Simulation summary

formula; space group; case; method; result; expt.
orthorhombic cesium tetrabromomercurate(II); Pnma; -; r2SCAN+rVV10; "b-axis electron effective mass 0.43 m₀; me*[100] 0.64 m₀; electron mass parallel to the c-axis 0.76 m₀"; -
33R-silicon carbide; -; -; r²SCAN; "electron density-of-states effective mass 1.2 m₀; effective density of states for electrons at T = 300 K 3.3e+19 cm⁻³; gap to the next-higher conduction band 0.03 eV; hole effective mass mp* 1.4 m₀; mh* (DOS) 2.3 m₀; valence band effective density of states Nv at 300 K 8.9e+19 cm⁻³"; SiC (phase not stated): hole mass 1 m_e (mean value)
monoclinic In₃Te₂Se₂ (201) surface; C2/m; -; r2SCAN+rVV10; E_surf 0.4 J m⁻²; -
Fe17Ni12; I-43m; -; r²SCAN; "density ρ 8.23 g/cm3; energy above the lowest-energy combination of other phases 78 meV/atom; E_coh 4.67 eV atom⁻¹; density of states at the Fermi energy 0.72 per eV per atom"; -
Ca4NTe2; I4/mmm; -; r2SCAN+rVV10; density of states at the Fermi level with spin-orbit coupling 0.46 per eV per atom; -
monoclinic Tl₂Hg₃S₄; C2/c; -; r2SCAN+rVV10; atomic volume 25 Å3/atom; volume 25.07 Å³/atom (293 K, diffraction)
rhombohedral InGa₃N₂As₂; R3m; -; PET-OMat-S (machine-learned potential); formation energy from the elements 0.0 eV atom⁻¹; -
tetragonal MgPt₄ZnSb; P4/mmm; -; r²SCAN; formation energy from the elements -0.6 eV atom⁻¹; -
rhombohedral SrLaSbTe; R3m; V_{Sr}; r2SCAN+rVV10 with HSE06 band edges; "ZPL position for hole capture by a center of charge +1 0.73 eV; Franck-Condon shift dFC for capture of a hole by a center of charge +1 0.29 eV; average phonon energy for hole capture in charge state +1 14 meV; S (Huang–Rhys, lower bound) for h⁺ capture at q = +1 21.2; classical hole capture barrier (q = +1) 0.16 eV; vertical emission energy for radiative hole capture by the +1 state 0.44 eV"; -
monoclinic Tl₃Sc₂CrTe₆; C2/m; -; r2SCAN+rVV10; net magnetic moment μ 0.3 Bohr magnetons per atom; -
ilmenite-type cobalt(II) titanate; -; structure from r2SCAN with a Hubbard U correction; B3LYP; computed electronic band gap 3.8 eV; band gap 2.28 eV
orthorhombic Pu(HF₂)F₂; Cmcm; -; r2SCAN shifted to the HSE06 gap; "na(589 nm) 1.52; index of refraction along b at a wavelength of 589 nm 1.52; refractive index along the c axis at 589 nm 1.51"; -